{"formula": "Sr4CaGe3", "sg": "I4/mcm", "xc": "r2SCAN", "CIELAB lightness": 75, "color coordinate a*": -7, "colour coordinate b*": -2, "C*": 7}
{"formula": "Ba2Cd2O2TeSe", "sg": "P3m1", "xc": "r2SCAN+rVV10", "rms displacement of Te along c at 298 K [Å]": 0.120, "u_rms,⊥c(Te, 298 K) [Å]": 0.115, "rms displacement of Se along c at 298 K [Å]": 0.118, "u_rms,⊥c(Se, 298 K) [Å]": 0.105}
{"formula": "Au2GeBi", "sg": "R-3m", "xc": "r2SCAN", "ε″ (interband, 0.5 eV)": 90, "ε″ (interband, 0.75 eV)": 80, "ε″ (interband, 1 eV)": 57, "ε″ (interband, 1.25 eV)": 40, "ε″ (interband, 1.5 eV)": 29, "ε″ (interband, 2 eV)": 22}
{"formula": "MgB4", "sg": "Pnma", "xc": "r2SCAN", "C44 [GPa]": 120, "C55 [GPa]": 194, "C66 [GPa]": 103}
{"formula": "Y5RuIr2", "sg": "Pbam", "xc": "r2SCAN", "formation energy [eV/atom]": -0.59}
{"formula": "Mg2TiGa", "sg": "P4/mmm", "xc": "MACE-MPA-0 (machine-learned potential)", "Voigt–Reuss–Hill shear modulus [GPa]": 45.13, "E_Hill [GPa]": 110.4, "C11 [GPa]": 100.4, "C12 [GPa]": 57.18, "C13 [GPa]": 43.66, "C33 [GPa]": 108.9}
{"formula": "NiPd(BO3)2", "sg": "R-3", "xc": "r2SCAN+U and HSE06", "total (electronic + ionic) dielectric constant": 8.5}
{"formula": "ordered In0.5Al0.5P", "sg": "Pmm2", "xc": "PBEsol", "V/N [Å³/atom]": 22.8}
{"formula": "SrMgSb2", "sg": "I4/mmm", "xc": "r2SCAN+rVV10", "per-atom electron population of the occupied Sb(5s) states": 1.8, "occupied Sb 5s band center relative to the Fermi level [eV]": -9.15, "per-atom electron population of the occupied Sb(5p) states": 4.3, "occupied Sb 5p band center relative to the Fermi level [eV]": -2.37}
{"formula": "ZrTiPd2", "sg": "P4/mmm", "case": "-1% biaxial strain in the (001) plane", "xc": "HSE06", "average DOS within approximately ±0.2 eV of the Fermi level [states/eV per atom]": 0.606, "average electron speed at the Fermi level [10⁵ m/s]": 5.203}
{"formula": "wurtzite BSb", "xc": "r2SCAN", "length of lattice vector a [Å]": 3.694, "length of lattice vector c [Å]": 6.102, "crystallographic density Dx [g/cc]": 6.105, "average nearest-neighbour interatomic distance [Å]": 2.267, "average distance d_avg from Sb to the 4 nearest atoms [Å]": 2.271}
{"formula": "Ca3PtIn3Sn2", "sg": "P-62m", "xc": "r2SCAN", "mean imaginary part of the interband dielectric function from 800 to 2500 nm": 24}
{"formula": "La8CoPt2", "sg": "C2/m", "xc": "r2SCAN", "cobalt site moment [Bohr magnetons]": 0.16}
{"formula": "Ba2SrSeO6", "sg": "Fm-3m", "case": "conduction electrons", "xc": "r2SCAN + spin-orbit coupling", "thermoelectric power at 300 K and a carrier density of 1e+18 cm⁻³ [μV K⁻¹]": -413, "thermoelectric power at 300 K and a carrier density of 1e+19 cm⁻³ [μV K⁻¹]": -222, "thermoelectric power at 300 K and a carrier density of 1e+20 cm⁻³ [μV K⁻¹]": -83, "thermoelectric power at 300 K and a carrier density of 1e+21 cm⁻³ [μV K⁻¹]": -49}
{"formula": "LaCeAg2O2Se2", "sg": "P4mm", "xc": "r2SCAN", "formation energy [eV/atom]": -2.19}
{"formula": "Mg2Zn6SeSTe6", "sg": "Cm", "xc": "SevenNet-l3i5 (machine-learned potential)", "V/N [Å³/atom]": 28.5}
{"formula": "Y2FeRuSi2", "sg": "P-4m2", "xc": "r2SCAN + spin-orbit coupling", "orbital moment μL of Ru for b-axis magnetisation [Bohr magnetons]": 0.003, "mL(Ru) with spins along the a direction [Bohr magnetons]": 0.003}
{"formula": "BaNi2V2O8", "sg": "R-3", "case": "at 300 K", "xc": "r2SCAN+U", "a-axis phonon thermal conductivity κph [W/m-K]": 4.4, "κ_lat (b axis) [W/m-K]": 4.4, "κL,c [W/m-K]": 2.0}
{"formula": "Bi2Se3", "sg": "R-3c", "lab value": "Bi2Se3 (trigonal layered, R-3m): band gap = 0.2 eV (optical measurement)", "xc": "r2SCAN", "computed band gap [eV]": 0.92}
{"formula": "BaPdSi3", "sg": "I4mm", "xc": "r2SCAN", "electron–phonon coupling constant λ": 0.59, "partial λ of the lowest three phonon branches relative to λ_tot [%]": 25, "superconducting transition temperature [K]": 3.1, "superconducting Tc from anisotropic theory [K]": 3.3, "Tc (McMillan) [K]": 3.5, "Allen–Dynes Tc [K]": 3.6}
{"formula": "scheelite-type SrMoO4", "sg": "I41/a", "case": "conduction electrons", "xc": "r2SCAN + spin-orbit coupling", "maximum S²σ/τ at 300 K [×10¹⁰ W/(m K² s)]": 6.5, "maximum S²σ/τ at 600 K [×10¹⁰ W/(m K² s)]": 14, "maximum S²σ/τ at 900 K [×10¹⁰ W/(m K² s)]": 17}
{"formula": "AgLiIn2Se4", "sg": "I-4", "xc": "PET-OMat-S (machine-learned potential)", "lowest zone-center optical phonon frequency (negative if imaginary) [cm^-1]": 40.29}
{"formula": "I4/mcm W5Si3(101) on P212121 BaSiO3(001)", "xc": "r2SCAN+rVV10", "remark": "this method failed a lab check: work of separation", "work of separation [J/m2]": 1.48}
{"formula": "Ba5Ag4Zn", "sg": "P4/mmm", "xc": "r2SCAN", "ħω_p (intraband, unscreened) [eV]": 3.90, "minimum unscreened ħω_p over polarizations [eV]": 3.80, "energy of the lowest-lying plasmon [eV]": 6.72, "solar-weighted absorptance of an optically thick sample [%]": 47, "luminous transmittance of a 10 nm thick film [%]": 45, "energy width ΔE of the hyperbolic window [eV]": 0.00}
{"formula": "NaHgInCl6", "sg": "P-31c", "xc": "r2SCAN+rVV10", "computed minimum direct energy gap [eV]": 3.23, "computed fundamental gap including spin–orbit effects [eV]": 3.18}
{"formula": "CaLaAl", "sg": "R-3m", "xc": "r2SCAN", "CIELAB lightness": 83, "color coordinate a*": -3, "colour coordinate b*": 3, "C*": 5}
{"formula": "beta-Li2TiO3", "xc": "HSE06", "computed minimum direct energy gap [eV]": 4.96}
{"formula": "Cs3NaTe4", "sg": "Immm", "case": "+0.8% uniaxial strain along [001]", "xc": "PBEsol", "V/N [Å³/atom]": 47.1}
{"formula": "La2PdSn3", "sg": "Cm", "xc": "r2SCAN", "per-atom electron population of the occupied La(5d) states": 2.2, "occupied La 5d band center relative to the Fermi level [eV]": -2.02, "per-atom electron population of the occupied La(4f) states": 0.1, "occupied La 4f band center relative to the Fermi level [eV]": -1.47, "per-atom electron population of the occupied Pd(4d) states": 9.3, "occupied Pd 4d band center relative to the Fermi level [eV]": -3.18}
{"formula": "Ba2Sn2Ge", "sg": "C2/m", "xc": "r2SCAN", "C11 [GPa]": 53.8, "C12 [GPa]": 16.3, "C13 [GPa]": 15.8, "C23 [GPa]": 20.0, "C33 [GPa]": 62.4}
{"formula": "a-As28Se72", "xc": "r2SCAN+rVV10", "remark": "a learned potential made the glass", "mass density ρm [g/cc]": 4.33}
{"formula": "AuCu4In", "sg": "P3m1", "xc": "r2SCAN", "remark": "doubtful", "average DOS within approximately ±0.2 eV of the Fermi level [states/eV per atom]": 0.267}